First-principles data

With GFN1-xTB (tight binding), we obtain for zinc-blende copper(I) chloride (F-43m, No. 216) an electron band mass of 0.41 m_0. Experiment gives CuCl (F-43m) an electron mass of 0.43 m_e.

With r²SCAN, we obtain for cubic Tm3In (Pm-3m, No. 221) a density of 9.57 g/cc and a density of states at the Fermi level of 0.879 per eV per atom.

Calculations on tetragonal SrMnSn (P4/nmm, No. 129) with r2SCAN+rVV10 yield a density of 5.24 g/cc, an energy relative to competing phases of -7 meV/atom and a cohesion energy of 3.51 eV per atom.

Calculations on a crystal of AlSb grown at anion share 0.75 and a temperature of 700 °C, with zinc doping of 10^19.85 per cm³ with r2SCAN yield a base-10 logarithm of the hole concentration per cm³ of 19.85, a log10 dopant solubility [cm^-3] of 20.50 and a solute supersaturation Δμ of -0.328 eV.

Calculations on a neutral niobium-on-tantalum antisite defect (NbTa) in hexagonal TaNb2N3 (P-6m2, No. 187) (24 atoms per supercell) with GGA-PBEsol yield a DOS within ~0.4 eV of E_F of 0.114 states/eV per atom.

With HSE, we obtain for triclinic Lu4Zr3O12 (P-1, No. 2) a calculated energy gap of 5.84 eV.

With r²SCAN, we obtain for tetragonal KRhZn4 (P4/mmm, No. 123) a density of 4.82 g/cc, a cohesion energy of 2.02 eV per atom and a density of states at the Fermi level of 0.37 per eV per atom.

With r²SCAN, we obtain for orthorhombic aluminum monoxycarbide (Al2CO) (Pna21, No. 33) a shear modulus of 92.3 GPa and a Young's modulus (Y) of 233 GPa.

With PET-OMat-S (machine-learned potential), we obtain for monoclinic sulfur (S) (C2/m, No. 12) (at 4.5 gigapascals) an enthalpy difference with respect to the P3221 structure of 333.6 meV/atom.

With r²SCAN, we obtain for monoclinic Ba2LaRuO6 (P21, No. 4) a largest local moment of 1.61 μ_B, a saturation magnetic polarisation J_s of 0.00 T and an energy gain of the FM state over the most stable alternative spin configuration of -7.1 meV per magnetic atom. Measurements on Ba2LaRuO6 (P-1) find an ordered moment of 1.96 μB (powder, for Ru, neutron diffraction).

Calculations on triclinic Rb2PbO2 (P-1, No. 2) with r2SCAN+rVV10 yield a magnetic moment per atom of 0.00 μ_B/atom.

With linear response in PBEsol, we obtain for tetragonal CaPtH2 (P4/mmm, No. 123) an electron-phonon coupling strength of 0.44.

With r²SCAN, we obtain for rhombohedral In3BN4 (R-3m, No. 166) a calculated energy gap of 0.58 eV.

Calculations on tetragonal KAgCl3 (I4/m, No. 87) with HSEsol yield a density of 3.34 g/cc and an energy relative to competing phases of 7 meV/atom.

Calculations on trigonal InGaN2 (P3m1, No. 156) (keeping the InAlN2 lattice) with GGA-PBEsol yield a min. optical phonon freq. at Γ (imag. as negative) of 100.6 cm⁻¹.

With r2SCAN+rVV10, we obtain for orthorhombic CsInSCl2 (Pnma, No. 62) a density of 3.78 g/cc, an energy relative to competing phases of 42 meV/atom and a cohesion energy of 3.42 eV per atom.

Calculations on monoclinic PdI2Br2 (P2/c, No. 13) with HSE yield a calculated energy gap of 0.23 eV.

Calculations on hexagonal K2CeF6 (P-62m, No. 189) with HSE yield a calculated smallest valence-to-conduction band separation at the same k-point of 4.44 eV.

With r²SCAN, we obtain for ErRhSi (Pnma) (remark: 4f moments left out) a magnetic moment per atom of 0.00 μ_B/atom.

Calculations on Cs2SnF6 (Fm-3m) with r²SCAN yield a volume per atom of 21.4 Å³ per atom.

Calculations on monoclinic CsWTc2As3 (P21/m, No. 11) with HSE yield a calculated smallest valence-to-conduction band separation at the same k-point of 0.58 eV.

Calculations on K2Si2O5 (C2/c) (no spin) with r²SCAN yield an E_f of -2.64 eV per atom. Experiment gives K2Si2O5 (phase not stated) a formation enthalpy of -593.5 kcal/mol (298 K, crystalline, from the elements).

Calculations on cubic LiTlS (P213, No. 198) with HSE yield a calculated smallest valence-to-conduction band separation at the same k-point of 2.72 eV.

With GGA-PBEsol, we obtain for C15 TaV2 (Fd-3m, No. 227) ((001) in-plane biaxial strain of +2%) an electron-phonon resistivity at 300 K of 83.3 uOhm cm.